By experiment, one obtains for ScCuO2 (R-3m, hexagonal axes, 12 atoms per cell, diffraction) a volume of the conventional unit cell of 153 Å³.
By experiment, one obtains for ZnBr2 (C19, R-3m, hexagonal axes, Z = 3) a volume of the conventional unit cell of 251 Å³.
Measurements on Tl (hexagonal, P63/mmc, 2 atoms per cell) yield a volume of the conventional unit cell of 57 Å³.
By experiment, one obtains for Rb2IrCl6 (Fm-3m, 36 atoms per cell, powder) a volume of the conventional unit cell of 975 Å³.
By experiment, one obtains for CdTe (F-43m, 8 atoms per cell) a volume of the conventional unit cell of 271 Å³.
Measurements on Rb2Te3 (Pnma, Z = 4, diffraction) yield a volume of the conventional unit cell of 816 Å³.
By experiment, one obtains for Ba2NiP2O8 (P21/c, Z = 4, diffraction) a volume of the conventional unit cell of 750 Å³.
Measurements on Li8SnO6 (R-3, hexagonal axes, Z = 3, neutron diffraction) yield a volume of the conventional unit cell of 395 Å³.